Simulation summary

Task: estimate the r²SCAN+U+rVV10 result for NH4FeCl3 (P1).
Answer: computed band gap 2.84 eV

Task: estimate the HSE06 result for monoclinic Mn1 Se4 Ta2 (C2/m).
Answer: computed band gap 0.00 eV

Task: estimate the LC-ωPBE result for trigonal Se2 Sn1 Zn1 (P3m1) (at 4 GPa).
Answer: computed band gap 4.17 eV

Task: estimate the HSE06 result for tetragonal H6 Mg2 Ra1 (P4/mmm).
Answer: computed band gap 3.26 eV

As measured, unstrained MoC (NaCl type, Fm-3m) has a band gap of 0 eV (a metal, no gap).
Q: What does PBEsol+DMFT give for γ-MoC (P-6m2) (biaxially strained by +1% in the (10-10) plane)?
A: The computed band gap is 0.00 eV.

Q: What does r2SCAN give for rhombohedral Al9 Ca1 Mg2 (R-3m)?
A: The computed band gap is 0.00 eV.

Task: estimate the HSE06 result for triclinic C<sub>36</sub>H<sub>34</sub>O<sub>4</sub> (P-1).
Answer: computed band gap 2.05 eV

Q: What does HSE06 give for tetragonal Au2 Mg3 Sn1 (P4/mmm)?
A: The computed band gap is 0.00 eV.

In the lab, Cu1 F1 S1 Sr1 (P4/nmm) shows a band gap of 3.1 eV.
Task: estimate the DD-RSH-CAM result for tetragonal Cu1 F1 S1 Sr1 (P4/nmm).
Answer: computed band gap 3.96 eV

Task: estimate the HSE12s result for orthorhombic Ga1 Pt5 (Cmmm).
Answer: computed band gap 0.00 eV

Task: estimate the HSE06 result for orthorhombic Co1 Ni4 Pd1 Pt2 Si4 (Amm2) (biaxially strained by +1% in the (001) plane).
Answer: computed band gap 0.00 eV

Task: estimate the evGW@r²SCAN result for tetragonal Ag1 K1 Mg1 Te2 (I-4m2).
Answer: computed band gap 2.83 eV

Task: estimate the HSE06 result for orthorhombic Mn1 Sb1 Se3 (Pnma).
Answer: computed band gap 0.00 eV

Task: estimate the HSE06 result for Rb2KYCl6 (P21/c).
Answer: computed band gap 6.87 eV

Experiment gives CoCl2 (R-3m) an optical gap of 3.35 eV (single crystal, charge-transfer absorption edge).
Task: estimate the B3LYP result for CdCl2-type CoCl<sub>2</sub> (remark: it relaxed far from the starting structure).
Answer: computed band gap 4.11 eV

Experimentally, MgMoO4 (C2/m) has an optical gap of 4.97 eV (the energy at which the edge's Urbach tails converge, from 100 to 500 K, by optical absorption, on a single crystal).
Task: estimate the TASK result for wolframite-type MgMoO<sub>4</sub>.
Answer: computed band gap 3.25 eV

Q: What does HSE06 give for tetragonal Hg1 Te5 Zn4 (I-4m2) (under +3.6% shear between [100] and [001])?
A: The computed band gap is 1.48 eV.

Q: What does HSE06 give for trigonal O6 Sc2 W1 (P321)?
A: The computed band gap is 4.55 eV.

Task: estimate the LDA result for orthorhombic Be2 Cd3 S1 Se4 (Imm2).
Answer: computed band gap 1.10 eV

Q: What does HSE06 give for triclinic C<sub>6</sub>H<sub>3</sub>ClF<sub>5</sub>N (P-1)?
A: The computed band gap is 4.93 eV.

Q: What does r2SCAN give for tetragonal N4 Zr5 (I4/m)?
A: The computed band gap is 0.00 eV.

Q: What does PBEsol give for Sn6SiC (P3m1)?
A: The computed band gap is 0.00 eV.

Task: estimate the HSE06 result for Ba3MnS5 (I4/mcm).
Answer: computed band gap 0.96 eV

Q: What does r²SCAN+D3(BJ) give for cubic Cl6 Cs2 Ir1 Na1 (Fm-3m) (uniaxial strain ∥ [110]: +1.6%, transverse dimensions constant)?
A: The computed band gap is 1.93 eV.